Calculated properties

## Nb2WTiSi4 [Pmm2], Mo substituting for W, 1 in 4
r2SCAN results
mean density of states in a window of roughly ±0.4 eV centred on E_F: 0.484 states/eV per atom

## Co2B [I4/mcm]
PBEsol+SOC results
mean density of states in a window of roughly ±0.4 eV centred on E_F: 1.061 states/eV per atom
largest local magnetic moment (spin contribution): 0.993 μB
magnitude of the largest atomic orbital magnetic moment: 0.036 μB
lab value: ordered moment = 0.764 μB (for Co, saturation magnetization)